First-principles data

formula; symmetry; case; functional; calculated band gap [eV]; observed
ZrCuRbS3; Cmcm; geometry: r2SCAN; CAM-B3LYP; 4.2; band gap = 1.44 eV (diffuse reflectance)
Zn2In2As2SeS; Pm; 2 + 2 superlattice; HSE06; 0.9; -
Al2InP3; P3m1; P = 3 GPa; PBEsol; 1.1; -
C16H13N3O5; P21; -; HSE06; 3.1; -
RbNa2Te2; P21/m; -; r2SCAN+rVV10; 0.0; -
Cu2CdGeTe3S; Cm; -; HSE06; 0.8; -
TiZrAm2O6; I4/m; -; HSE06; 0.6; -
RhMgSr2O6; I4/m; -; HSE06; 1.0; -